Computed values

crystal, space group, case, method, remark, result, measured
Cl1 Na4 Nb1 O4, P-1, -, DFT-PBE, -, V/N 15 A^3/atom, -
potassium yttrium copper selenide (KY2CuSe4), Cmcm, -, DFT (r2SCAN), -, enthalpy of formation -1.8 eV per atom, -
BiSbSeTe2, R3m, "sheet, 2 layers", PET-OMat-S+D3(BJ) (machine-learned potential), -, cleavage energy E_cl 0.4 J/m^2, -
HfSSe, P-3m1, "sheet, 3 layers", PET-OMat-S+D3(BJ) (machine-learned potential), -, cleavage energy E_cl 0.4 J/m^2, -
As1 Cu1 Te1, Pnma, -, r²SCAN+rVV10, -, net magnetic moment μ 0.0 Bohr magnetons per atom, -
manganese oxide (MnO2), P2/m, -, r²SCAN+U, -, D_calc 4.85 g/cc; E_hull (compound itself excluded from the hull) 17 meV atom⁻¹, MnO2 (phase not stated): density 5 g/cm³ (298 K)
barium strontium cadmium arsenide (BaSrCd4As4), P-3m1, "(1,1) superlattice", DFT (r2SCAN), -, D_calc 6.026 g/cc; average nearest-neighbor distance 2.846 angstrom; length of lattice vector a 4.517 angstrom; c-axis length 15.19 angstrom; Ba–neighbour distance averaged over the 6 closest atoms 3.317 angstrom; Sr–neighbour distance averaged over the 6 closest atoms 3.205 angstrom, -
silver indium selenide (AgInSe2), R-3m, -, PET-OMAD-S (machine-learned potential), -, stiffness matrix element C44 26.43 GPa; polycrystalline Poisson's ratio ν (Hill average) 0.343; isotropic aggregate V_P 3.721 km/s; S-wave velocity of the polycrystalline material 1.817 km/s; Debye temperature (elastic) 218.0 K, "AgInSe2 (I-42d): longitudinal speed of sound 3.3 km/s (by ultrasonic resonance interference, on a polycrystal), transverse speed of sound 1.51 km/s (by ultrasonic resonance interference, on a polycrystal); AgInSe2 (chalcopyrite, I-42d): Debye temperature 138 K (single crystal)"
Na4IBr3, Pm-3m, -, PET-OMAD-S (machine-learned potential), -, G_H 11.19 GPa; Young's modulus E in the Hill approximation 28.23 GPa; largest normal-mode wavenumber at the simulation cell's Brillouin-zone center 184.4 cm⁻¹; mixing energy relative to NaI and NaBr in the Fm-3m structure 15.71 meV atom⁻¹; polycrystalline Poisson's ratio ν (Hill average) 0.261; isotropic aggregate V_P 3.188 km/s, -
cobalt nickel phosphide (Co2NiP6), P21/c, -, DFT (r2SCAN), -, V/N 13 A^3/atom, -
lead oxide (Pb3O4), P42/mbc, "neutral missing Pb atom (3-fold site), supercell of 28 atoms", PW91, -, calculated widest gap in the density of states around E_F 0.457 eV; calculated electronic gap between occupied and empty levels 0.457 eV, "undoped Pb3O4 (red lead, P42/mbc): band gap 2.14 eV"
ZB GaAs, -, "uniaxially strained by +2.4% along [110], zero transverse strain", bond-order (force field), -, lowest q = 0 optical phonon frequency ν_opt (minus sign if imaginary) 296.1 cm⁻¹, -
NaAu2Ga2, I4/mmm, -, DFT (r2SCAN), -, D_calc 8.99 g/cc; E_hull (compound itself excluded from the hull) 23 meV atom⁻¹; cohesive energy 3.02 eV per atom; total DOS at the Fermi energy 0.31 per eV per atom, -
potassium bismuth oxide (KBiO2), Fdd2, -, r²SCAN+rVV10, -, D_calc 6.40 g/cc; E_hull (compound itself excluded from the hull) 41 meV atom⁻¹; cohesive energy 3.79 eV per atom, -
Li1 Sb1 Te2, R-3m, -, PET-OMAD-S (machine-learned potential), -, B_0 30 GPa, -
alpha-Rh2O3, -, -, DFT (r2SCAN), -, D_calc 7.97 g/cc; cohesive energy 4.77 eV per atom, density 8.2 g/cm³ (rhombohedral)
potassium lanthanum hafnium oxide (KLaHf2O6), Fm-3m, using the KLaTi2O6 cell parameters, DFT-PBEsol, -, calculated lowest direct band-gap energy E_dir 3.364 eV, -
potassium chromium chloride (K2CrCl4), Cmce, -, r²SCAN+rVV10, the magnetic order is undecided, net magnetic moment μ 0.6 Bohr magnetons per atom, -
rocksalt PbTe, -, -, DFT-PBEsol, doubtful, static ε_r 193, static permittivity 414 (rock salt)
C1 Mo1 N2 Ti2, I4mm, -, DFT (r2SCAN), -, "D_calc 6.486 g/cc; average nearest-neighbor distance 2.092 angstrom; length of lattice vector a 3.025 angstrom; c-axis length 12.97 angstrom; ⟨d_NN⟩ (Mo site, 6-fold coordination) 2.159 angstrom", -
intermetallic RhCu, P-6m2, +2% biaxial strain parallel to (0001), DFT-PBEsol, -, relative change in the (0001) interplanar spacing -1.521 %, -
O8 Si2 Sn1 Ti1, Immm, -, DFT-PBE, -, calculated lowest direct band-gap energy E_dir 1.768 eV, -
γ-CuBr, F-43m, -, r²SCAN+D3, -, D_calc 5.38 g/cc, density 5.05 g/cm³
B2 RuAl, Pm-3m, external pressure of 10 GPa, DFT (r2SCAN), without LO-TO splitting, maximum zone-center phonon frequency (no LO-TO splitting) 350 cm⁻¹, -
C1 Hf1 N2 Ti2, P-3m1, -, DFT (r2SCAN), without LO-TO splitting, maximum zone-center phonon frequency (no LO-TO splitting) 619 cm⁻¹, -
La1 N1 O2 Th1, P3m1, -, hybrid DFT (HSE06), -, V/N 16 A^3/atom, -
Ge1 Li2 N2, P21/c, -, hybrid DFT (HSE06), -, calculated direct band gap 4.24 eV, -
intermetallic AcCu3Zn2, P6/mmm, -, DFT (r2SCAN), -, net magnetic moment μ 0.0 Bohr magnetons per atom, -
calcium tin telluride (CaSnTe2), R-3m, -, DFT (r2SCAN), -, electronic contribution to the dielectric constant 10.88, -
barium bismuth fluoride (BaBiF6), Cmme, -, DFT (r2SCAN), -, enthalpy of formation -3.0 eV per atom, -
Ge1 Hf3 O8, P2/c, -, DFT (r2SCAN), -, enthalpy of formation -3.3 eV per atom, -
Mn2TiRuO6, P1, -, r²SCAN+U, -, net magnetic moment μ 0.8 Bohr magnetons per atom, -